Simulation summary

r²SCAN run on BaPbF6 (R-3m) finished: hull distance = 12 meV/atom, atomisation energy per atom = 4.22 eV/atom, ρ_calc = 6.00 g/cm³, spin-orbit-corrected formation energy per atom = -2.915 eV/atom
rVV10 run on C2H2BClF3N (P-1), 1.5 GPa finished: volume per atom = 11.3 Å3/atom; vs experiment: C2H2BClF3N (P-1) at ambient pressure: volume = 12.98 Å³/atom (173 K, diffraction)
r²SCAN run on CrN (Immm) finished: hull distance = 0.0 meV/atom, atomisation energy per atom = 5.00 eV/atom, ρ_calc = 6.17 g/cm³; vs experiment: CrN (NaCl type, Fm-3m): cohesive energy = 5.14 eV per atom, density = 6.1 g/cm³ (X-ray density, X-ray powder diffraction)
r²SCAN run on zinc chromate(VI) (ZnCrO4) (Cmcm) finished: bulk modulus K = 80 GPa
HSE run on CdBe4Te5 (I-4m2) finished: calculated minimum direct band gap = 2.48 eV
r2SCAN+U run on SrCa7Mn6Ti2O20 (P1) finished: net spin moment = 0.44 μB/atom
r²SCAN run on Au5Sn/ZnO(000-1) interface finished: interface energy = 0.49 J m⁻²
GFN1-xTB (tight binding) run on 1T-TiS2 (P-3m1), +2% uniaxial strain along [11-20] (remark: doubtful: it relaxed to a cell whose proportions differ from the given one's by over 8%) finished: N(E) within ~0.2 eV of E_F = 1.745 states/eV per atom, mean magnitude of the group velocity on the Fermi surface = 0.490 10⁵ m/s, E_strain = 2.352 meV/atom, uniaxial normal stress (compression negative) = 1.834 GPa
r²SCAN run on SrLa2NiTe5 (Pmmm) finished: ρ_calc = 4.63 g/cm³, energy relative to competing phases = 165 meV/atom, atomisation energy per atom = 4.23 eV/atom
OFR2 run on Ga2AlBSb4 (P3m1), -1% biaxial strain in the (0001) plane finished: calculated energy gap = 0.00 eV
PET-OMat-S (machine-learned potential) run on TiNiSi2 (P4/nmm) (remark: without LO-TO splitting) finished: highest optical phonon frequency at Γ = 384 cm⁻¹
r²SCAN run on BaIr2GaAs (I4mm) finished: electron–phonon mass-enhancement parameter λ = 0.18, proportion of the total e-ph coupling strength λ carried by the three lowest-lying branches = 40 %, SC transition temperature (Tc) = 0.00 K, superconducting critical temperature T_c (anisotropic calculation) = 0.00 K, Sommerfeld constant γ including the electron-phonon factor (1 + λ) = 2.9 mJ/(K² mol of formula units), total density of states at E_F (spin up + spin down) = 0.20 per eV per atom